Cu2TlBSe4 (I-4) was studied in r2SCAN meta-GGA, where its lattice parameter along the a axis equals 5.535 angstrom, its lattice parameter c equals 11.01 angstrom, its theoretical density equals 6.481 g/cc and its mean nearest-neighbour (NN) spacing equals 2.252 angstrom.
Within r2SCAN meta-GGA, Ti2Pt2GeSi (P-4m2) is found to have a lattice parameter along the a axis of 4.177 angstrom, a lattice parameter c of 5.915 angstrom, a theoretical density of 9.440 g/cc and a mean nearest-neighbour (NN) spacing of 2.551 angstrom.
Ba2CuS3 (Immm) was studied in r2SCAN meta-GGA, where its lattice parameter along the a axis equals 4.361 angstrom, its unit-cell parameter b equals 4.823 angstrom, its lattice parameter c equals 15.37 angstrom, its theoretical density equals 4.461 g/cc and its mean nearest-neighbour (NN) spacing equals 2.588 angstrom.
BaFeSi4O10 (P4/ncc) was studied in r2SCAN+rVV10, where its lattice parameter along the a axis equals 7.520 angstrom and its lattice parameter c equals 16.075 angstrom. In experiments on BaFeSi4O10 (P4/ncc), a = 7.495, c = 16.05 Å (gillespite, X-ray diffraction).
Within HSE06 hybrid DFT, Cd5STe4 (R3m) (-1.6% uniaxial strain along [1-100]) is found to have a lattice parameter along the a axis of 4.500 angstrom, a lattice parameter c of 55.92 angstrom, a theoretical density of 5.546 g/cc, a mean nearest-neighbour (NN) spacing of 2.742 angstrom, a distance from cadmium to the closest atom in its first coordination shell of 2.547 angstrom and a longest center-to-vertex distance in the Cd coordination polyhedron of 2.838 angstrom.
Within revTPSS, Ag3PO4 (P-43n) is found to have a lattice parameter along the a axis of 6.011 angstrom. In experiments on it, a = 6.004 Å (diffraction structure determination).
Within r2SCAN meta-GGA, Sc3Hf2AlRh6 (Immm) is found to have a lattice parameter along the a axis of 4.546 angstrom, a unit-cell parameter b of 6.310 angstrom, a lattice parameter c of 13.61 angstrom, a theoretical density of 9.666 g/cc, a mean nearest-neighbour (NN) spacing of 2.731 angstrom and a distance from aluminum to the closest atom in its first coordination shell of 2.749 angstrom.
Within r2SCAN meta-GGA, Ca2HfZrSbP3 (Pm) (+1% biaxial strain in the (001) plane) is found to have a lattice parameter along the a axis of 6.898 angstrom, a unit-cell parameter b of 3.956 angstrom, a lattice parameter c of 7.140 angstrom, a theoretical density of 5.080 g/cc, a mean nearest-neighbour (NN) spacing of 2.744 angstrom and a distance from hafnium to the closest atom in its first coordination shell of 2.629 angstrom.
SnBr2 (C2/m) (-1.5% uniaxial strain along [100]) was studied in r2SCAN+rVV10, where its lattice parameter along the a axis equals 12.96 angstrom, its unit-cell parameter b equals 4.272 angstrom, its lattice parameter c equals 10.11 angstrom, its theoretical density equals 4.960 g/cc, its mean nearest-neighbour (NN) spacing equals 2.888 angstrom and its distance from tin to the closest atom in its first coordination shell equals 2.802 angstrom. Experimentally, unstrained SnBr2 (Pnma) has a density of 4.92 g/cm³.
Within r2SCAN meta-GGA, TiTaCo (Fmmm) (+3% biaxial strain in the (010) plane) is found to have a lattice parameter along the a axis of 5.189 angstrom, a unit-cell parameter b of 8.106 angstrom, a lattice parameter c of 8.726 angstrom, a theoretical density of 10.41 g/cc, a mean nearest-neighbour (NN) spacing of 2.556 angstrom and a distance from cobalt to the closest atom in its first coordination shell of 2.522 angstrom.
FeIr2 (P-3m1) was studied in r2SCAN meta-GGA, where its lattice parameter along the a axis equals 2.699 angstrom and its lattice parameter c equals 6.471 angstrom.
ScRhAu2 (P4/mmm) (+3% uniaxial strain along [110]) was studied in r2SCAN meta-GGA, where its lattice parameter along the a axis equals 3.995 angstrom, its lattice parameter c equals 4.181 angstrom, its theoretical density equals 13.49 g/cc, its mean nearest-neighbour (NN) spacing equals 2.767 angstrom, its distance from gold to the closest atom in its first coordination shell equals 2.767 angstrom and its longest center-to-vertex distance in the Au coordination polyhedron equals 2.891 angstrom.
Within r2SCAN meta-GGA, HfAuCu4 (F-43m) is found to have a lattice parameter along the a axis of 6.889 angstrom, a theoretical density of 12.79 g/cc, a mean nearest-neighbour (NN) spacing of 2.573 angstrom, a distance from hafnium to the closest atom in its first coordination shell of 2.856 angstrom and a longest center-to-vertex distance in the Hf coordination polyhedron of 2.983 angstrom.
Within revTPSS, rock-salt AgCl is found to have a lattice parameter along the a axis of 5.527 angstrom. Experimentally, it has a = 5.55 Å (298 K).
beta-CdTeO3 was studied in BEEF-vdW, where its lattice parameter along the a axis equals 7.717 angstrom, its unit-cell parameter b equals 14.776 angstrom and its lattice parameter c equals 11.302 angstrom. When it is measured, a = 7.458, b = 14.522, c = 11.046 Å (293 K, diffraction, on the paper's own axes).
Within GGA-PBE, Cr2(SO4)3 (R-3) is found to have a lattice parameter along the a axis of 8.245 angstrom and a lattice parameter c of 22.289 angstrom. When it is measured, a = 8.124, c = 21.944 Å (diffraction).
Na2ZnGe2S6 (Cc) was studied in revPBE (remark: it relaxed far from the starting structure), where its lattice parameter along the a axis equals 7.682 angstrom, its unit-cell parameter b equals 12.709 angstrom, its lattice parameter c equals 12.054 angstrom and its angle between the a and c axes equals 104.22 degrees.
La2Pd3ZnSn4 (C222) was studied in GGA-PBEsol, where its lattice parameter along the a axis equals 6.353 angstrom, its unit-cell parameter b equals 6.365 angstrom and its lattice parameter c equals 10.96 angstrom.
Within r2SCAN meta-GGA, La3YGa4 (P4/mmm) is found to have a lattice parameter along the a axis of 3.710 angstrom and a lattice parameter c of 14.96 angstrom.
BaIr2Sn2 (P4/nmm) was studied in r2SCAN meta-GGA, where its lattice parameter along the a axis equals 4.589 angstrom, its lattice parameter c equals 11.05 angstrom, its theoretical density equals 10.84 g/cc, its mean nearest-neighbour (NN) spacing equals 2.850 angstrom and its minimum interatomic distance equals 2.674 angstrom.
Within r2SCAN meta-GGA, Ag5InF8 (I-4) is found to have a lattice parameter along the a axis of 7.123 angstrom and a lattice parameter c of 7.276 angstrom.
Within GGA-PBEsol, Fe8N (I4/mmm) is found to have a lattice parameter along the a axis of 5.571 angstrom, a lattice parameter c of 6.142 angstrom, a theoretical density of 8.027 g/cc, a mean nearest-neighbour (NN) spacing of 2.007 angstrom and a minimum interatomic distance of 1.801 angstrom. Experimentally, it has a = 5.72, c = 6.292 Å (α'', tetragonal, constrained precipitates in α-Fe matrix) and a density of 7.5 g/cm³ (x-ray density).
InGaAl3Sb5 (R3m) (-3% biaxial strain in the (0001) plane) was studied in HSE06 hybrid DFT, where its lattice parameter along the a axis equals 4.282 angstrom, its lattice parameter c equals 54.89 angstrom, its theoretical density equals 4.997 g/cc, its mean nearest-neighbour (NN) spacing equals 2.649 angstrom, its distance from indium to the closest atom in its first coordination shell equals 2.728 angstrom and its longest center-to-vertex distance in the In coordination polyhedron equals 2.810 angstrom.
tetragonal CsO2 (I4/mmm) was studied in PBE+D3, where its lattice parameter along the a axis equals 4.405 angstrom and its lattice parameter c equals 7.293 angstrom. Measurements on it find a = 6.29 Å (CaC2 type, larger face-centred tetragonal cell).